DFT results

Task: estimate the PBE against the same mixture result for Gd(OH)3·H2O (P2_1) (compare: mixture).
Answer: ΔE_PBE vs. competing-phase mixture 11 meV per atom

Q: What does r2SCAN meta-GGA give for AsMnNTh (P4/nmm)?
A: The density ρ is 8.20 g cm⁻³, the energy above the convex hull of competing phases is -168 meV per atom and the cohesive energy of the solid is 5.64 eV atom⁻¹.

Task: estimate the r2SCAN, from the optical spectrum result for HgRuSc2 (P4/mmm).
Answer: free-carrier plasma energy 5.38 eV

Task: estimate the GW (G₀W₀@HSE06) result for Ag2Sn2Te3 (R-3m) (start: HSE06).
Answer: computed band gap 0.78 eV

Task: estimate the r2SCAN+rVV10 result for O4RhV (I4_1md).
Answer: lowest optical phonon frequency -131 cm^-1 and wavenumber of the highest vibrational mode at the Brillouin zone center with TO–LO splitting 822 cm^-1

Q: What does r2SCAN meta-GGA give for K2Cu2ZnO4 (I4/mmm)?
A: The largest atomic magnetic moment is 0.49 Bohr magnetons, the μ_0M_s is 0.00 T and the E(lowest non-FM order) − E(FM) is -51 meV per magnetic atom.

Task: estimate the r2SCAN+U result for CaLiO4V (I2_12_12_1) (gap: own, wavelength: 589, thickness: 500).
Answer: computed optical absorption edge minus bandgap 0.16 eV, computed Kane energy E_P of the lowest direct interband transition 0.02 eV, polarization anisotropy of the absorption onset 0.03 eV, absorption coefficient at 589 nm 0.00 per μm, theoretical maximum solar cell efficiency for a film 500 nm thick 0.0 % and refractive index n (λ = 589 nm) 2.11

Q: What does r2SCAN+rVV10 give for YRu (Pm-3m)?
A: The density ρ is 8.19 g cm⁻³, the cohesive energy of the solid is 5.80 eV atom⁻¹ and the DOS at E_F is 0.591 per eV per atom.

Task: estimate the PBEsol+DMFT at 600 K result for BaFeNO (P3_1) (double counting: following, kelvin: 600).
Answer: proportion of states on the magnetic ions at the poorer edge of the DMFT band gap, defined as 0 if the gap is absent or set by a broad band 39 %

Q: What does r2SCAN meta-GGA give for BSi3V3Zr2 (Cmcm)?
A: The ΔH_f is -0.72 eV atom⁻¹.

Q: What does HSE06 hybrid DFT give for CaGa2O4 (Cmcm)?
A: The computed minimum vertical gap between the valence and conduction bands is 4.36 eV.

Task: estimate the r2SCAN meta-GGA result for AlB2-type B2Nb (P6/mmm) (uniaxial ε_[0001] = +1%, ε_⊥ = 0) (remark: without LO-TO splitting).
Answer: maximum zone-center phonon frequency (no LO-TO splitting) 793 cm^-1

Q: What does HSE06 hybrid DFT give for BrOTl (R-3m)?
A: The computed band gap is 1.24 eV.

Task: estimate the GGA-PBE result for SeTe2Zn3 (C222) (remark: doubtful: the gap is so narrow that the bands may be inverted).
Answer: effective mass of electrons 0.04 m_0

Task: estimate the r2SCAN+rVV10 result for CaSe7O15 (Pm).
Answer: volume 14.3 A^3/atom

Q: What does r2SCAN meta-GGA give for Sr2La2MoO8 (P-1)?
A: The volume is 14.5 A^3/atom.

Task: estimate the r2SCAN meta-GGA result for antifluorite Li2Te.
Answer: computed minimum vertical gap between the valence and conduction bands 3.82 eV

Task: estimate the r2SCAN meta-GGA result for BrN2SnTh2 (I4/mmm).
Answer: net magnetization 0.00 μ_B/atom

Task: estimate the GGA-PBEsol result for the (001) surface of ReSTe (F-43m) (5.0 Å film).
Answer: E_surf 0.67 J/m²

Task: estimate the PET-OMAD, anharmonic (SCPH) (on a structure that the potential relaxed and DFT didn't) result for BaPb2Sn2Te5 (C2/m) (temperature: 300).
Answer: MLIP-based SCPH lowest static phonon frequency of the superlattice at 300 K 15 cm^-1, lowest cell-doubling ω_static (SCPH, 300 K, MLIP) 20 cm^-1, static frequency of the lowest Γ-point optical phonon, if polar, at 300 K from SCPH with a machine-learned potential 24 cm^-1, anharmonicity measure σ^A at 300 K (SCPH, MLIP) 0.36, vibrational free energy F_vib at T = 300 K (SCPH, ML potential) -88.1 meV per atom and temperature above which the structure is dynamically stable by SCPH with a machine-learning interatomic potential 50 K

Q: What does r2SCAN meta-GGA give for C3Ca3CoN3 (P6_3/m) (temperature: 300)?
A: The τ_4ph⁻¹/τ_tot⁻¹ for heat-carrying modes (r2SCAN-BTE, T = 300 K) is 30 % and the phonon mean free path at 50% cumulative lattice thermal conductivity at 300 K (BTE, r2SCAN) is 9.6 nm.

Task: estimate the GGA-PBE result for FeO6TeV (Pm).
Answer: largest atomic magnetic moment 3.46 Bohr magnetons, μ_0M_s 0.00 T and E(lowest non-FM order) − E(FM) -28 meV per magnetic atom

Task: estimate the GGA-PBE result for GaK2NaP2 (Ibam).
Answer: density ρ 2.47 g cm⁻³, energy above the convex hull of competing phases -44 meV per atom and cohesive energy of the solid 2.55 eV atom⁻¹
In experiments on GaK2NaP2 (Ibam), the density is 2.521 g/cm³ (orthorhombic, X-ray density).

Task: estimate the LAK result for Ga2Y (P6/mmm).
Answer: volume 21.5 A^3/atom
Experiment gives Ga2Y (P6/mmm) a volume of 21.05 Å³/atom (diffraction).

Task: estimate the r2SCAN meta-GGA result for L12 Al3Sc (2.5 GPa).
Answer: volume 16.6 A^3/atom

Q: What does PET-OMAD-S (machine-learned potential) give for anatase-type O2Sn?
A: The C44 is 29.02 GPa, the VRH Poisson's ratio is 0.365, the longitudinal sound speed in the polycrystalline material is 5.888 km s⁻¹, the transverse wave speed c_T in a polycrystalline solid is 2.711 km s⁻¹ and the Debye temperature (elastic) is 379.8 K.
As measured, O2Sn (P42/mnm) has a Poisson's ratio of 0.29 (298 K) and a transverse speed of sound of 3.75 km/s (polycrystal, ultrasonic). As measured, O2Sn (cassiterite, P42/mnm) has a longitudinal speed of sound of 6.95 km/s (mean value for mineral). As measured, O2Sn (rutile, P42/mnm) has a Debye temperature of 554.8 K (298 K, from elastic constants, Hill average of measured single-crystal constants).

Task: estimate the r2SCAN+U result for RbCrCl3 (P4/mbm).
Answer: density ρ 3.18 g cm⁻³ and energy above the convex hull of competing phases 6 meV per atom

Q: What does HSE06 hybrid DFT give for HgCrO4 (P21/c)?
A: The computed band gap is 2.77 eV.

Q: What does PBEsol, from the optical spectrum give for ReAg3P2 (P-6m2) (wavelength: 633, thickness: 10)?
A: The free-carrier plasma energy is 4.59 eV.

Task: estimate the r2SCAN meta-GGA result for H6Ni2Tb (P4/mmm) (remark: 4f moments left out).
Answer: net magnetization 0.00 μ_B/atom

Q: What does r2SCAN meta-GGA give for LuThIr (Pnma)?
A: The density ρ is 13.48 g cm⁻³, the energy above the convex hull of competing phases is 7 meV per atom, the cohesive energy of the solid is 6.60 eV atom⁻¹ and the DOS at E_F is 0.52 per eV per atom.

Task: estimate the HSE06 hybrid DFT result for CaO2 (Pa-3).
Answer: computed minimum vertical gap between the valence and conduction bands 5.74 eV